First-principles data

Calculations on the tetragonal CuGaTe2 (110)/cubic InAs (110) heterojunction with r2SCAN+rVV10 with HSE06 band edges yield a VBM of CuGaTe2 relative to InAs of 0.22 eV.
With r2SCAN meta-GGA, we obtain for Rh2GaAl [P4/mmm] a plasma energy of 4.92 eV, a r.m.s. Fermi speed of 6.93 ×10⁵ m/s and a ρλ of 16.1 ×10⁻¹⁶ Ω m².
With r2SCAN meta-GGA, we obtain for the (211) surface of Pd2TaGa [Fm-3m] a workfunction of 4.4 eV.
Calculations on Ga3 Pd5 [#65] with r2SCAN meta-GGA yield a plasma energy of 4.74 eV, a r.m.s. Fermi speed of 6.16 ×10⁵ m/s, a ρλ of 14.7 ×10⁻¹⁶ Ω m², a smallest principal plasma frequency of 4.46 eV, a ħω_p (max) of 5.07 eV and a ρλ product along the best axis of 12.9 ×10⁻¹⁶ Ω m².
Calculations on Nb3TiC2N2 [Pmm2] with PET-OMat-S (machine-learned potential) yield a VRH shear modulus G of 141.2 GPa, a Young's modulus (Voigt–Reuss–Hill average) of 360.1 GPa, a Poisson's ratio (Hill) of 0.275, a longitudinal wave velocity of the polycrystalline aggregate of 7.980 km s⁻¹, a polycrystalline shear wave velocity of 4.443 km s⁻¹ and a θD from elastic constants of 662.5 K.
Calculations on RbKPbS2 [C2/m] with r2SCAN+rVV10 yield an energy separation between the two highest valence bands of 0.25 eV.
Calculations on a random solid solution of NiAl0.733Zn0.267 [#221] with r2SCAN meta-GGA yield an E_form of -0.6 eV atom⁻¹.
Calculations on manganous oxide (MnO) [#166] (-3.6% biaxial strain parallel to (0001)) with rigid-ion Morse (force field) yield an ω_max(Γ) of the simulation cell of 640.3 cm⁻¹.
With Stillinger-Weber (force field), we obtain for S1 Se2 Te3 Zn6 [#6] (-1.5% biaxial strain parallel to (001)) an E_strain of 5.139 meV atom⁻¹ and a mean in-plane stress (negative in compression) of -2.278 GPa.
With r2SCAN meta-GGA, we obtain for BaZnF4 [I4/mcm] a m*_DOS (electrons) of 0.59 m0, an electron effective density of states (Nc) at room temperature of 1.1e+19 cm⁻³, a CB1–CB2 separation of 2.12 eV, an effective hole mass of 7.0 m0, a hole DOS effective mass of 18 m0 and a NV (300 K) of 1.9e+21 cm⁻³.
With r2SCAN+rVV10, we obtain for BiTeCl [P3m1] a ΔE_hull of 0.0 meV atom⁻¹, an E_coh of 2.84 eV atom⁻¹, a density of 6.24 g/cc and a ΔEf with SOC of -0.641 eV atom⁻¹. When BiTeCl (P63mc) is measured, the formation enthalpy is -165 kJ/mol (at 298 K, from vapour pressures).
Calculations on L12 TaRh3 [Pm-3m] with PET-MAD (a learned potential that was trained on r2SCAN), at its own relaxed structure and not DFT's yield an E_form of -0.7 eV atom⁻¹.
Calculations on Ga2 Pd1 Sc3 [#123] with MS2 yield a mean density of states in a window of roughly ±0.2 eV centred on EF of 0.416 states/eV per atom.
With r2SCAN+rVV10, we obtain for oP10-iron tetraboride a density of 4.65 g/cc, a formation energy ΔEcp relative to the most competing phases of 11 meV atom⁻¹, an E_coh of 6.13 eV atom⁻¹ and a density of states at the Fermi energy of 0.29 per eV per atom.
Calculations on Cl6 Cr1 Cs1 Cu1 [#5] with r2SCAN+U+rVV10 yield a m*_DOS (electrons) of 17 m0, an electron effective density of states (Nc) at room temperature of 1.7e+21 cm⁻³, an energy offset of the next same-spin conduction band of 1.32 eV, a hole DOS effective mass of 17 m0, a NV (300 K) of 1.7e+21 cm⁻³ and a VB1–VB2 splitting in the spin channel of the VBM of 0.34 eV.
Calculations on ordered Cd0.25Zn0.75Se0.5Te0.5 [#8] (+1.2% biaxial strain parallel to (001)) with HSE06 hybrid DFT yield a mean atomic volume of 28 Å³/atom.
With r2SCAN meta-GGA, we obtain for the (101) surface of La2 O5 Sn1 [#62] a γ_surf of 0.9 J/m².
With r2SCAN shifted to the HSE06 gap, we obtain for O6 Pd1 Po1 Ra1 [#149] a direct optical absorption onset E_onset at 1 μm⁻¹ of 3.31 eV, a computed blueshift of the absorption onset from the bandgap of 0.34 eV, a direct optical absorption onset E_onset at 10 μm⁻¹ of 3.54 eV, a direct-transition absorption coefficient α(589 nm) of 0.00 per μm and an ideal solar cell efficiency for a 0.5 μm thick absorber with direct absorption only of 2.5 %.
Calculations on Cd2ZnS3 [Imm2] with derived from HSE06 and from an estimate of the branch point (r2SCAN) yield an EBP − E_VBM (shifted) of 1.778 eV.
Calculations on interstitial yttrium in fergusonite yttrium orthoniobate with r2SCAN with HSE06 band edges (remark: further charges may be stable) yield a (2-/3-) thermodynamic transition level above the valence band edge of 4.81 eV and a (2-/3-) thermodynamic transition level below the conduction band edge of 0.43 eV.
Calculations on Mn(SO4)2·2H2O [#2] with r2SCAN+U+rVV10 yield an average spin moment ms per Mn site including the moments it induces of 3 Bohr magnetons.
With r2SCAN meta-GGA, we obtain for ScTi2Pd9 [P4/mmm] a mean atomic volume of 15 Å³/atom.
Calculations on HgC3NH4Br2 [#2] with r2SCAN+rVV10 yield a mean Bader effective charge QB of N of -1.30 e, a mean Bader effective charge QB of H of 0.07 e, a mean Bader effective charge QB of Hg of 0.76 e, a mean Bader effective charge QB of C of 0.36 e and a mean Bader effective charge QB of Br of -0.41 e.
Calculations on Cd1 Co1 O7 P2 [#1] with r2SCAN+U yield a Néel temperature of 5.2 K, a magnetic transition temperature (MFA) of 8.0 K, a paramagnetic Curie–Weiss temperature of -7.9 K, an energy span of the magnon dispersion of 1.4 meV, a maximum magnon velocity of 1.1 km s⁻¹ and a lowest spin-wave speed c_min of 0.20 km s⁻¹.